Calculated properties

| compound | method | remark | result | expt. |
|---|---|---|---|---|
| orthorhombic CKNS | DFT-r2SCAN | without LO-TO splitting | highest-frequency Γ mode without LO–TO splitting 2084 cm-1 | - |
| α-quartz-type BO4P | DFT-r2SCAN | - | hydrostatic pressure coefficient of the energy gap 63.9 meV/GPa; computed derivative of the band gap with respect to ln V -6.04 eV; computed a_V (lowest direct gap) -5.78 eV; bulk modulus B 94.6 GPa | BO4P (I-4): bulk modulus = 56 GPa (powder, high-pressure X-ray diffraction) |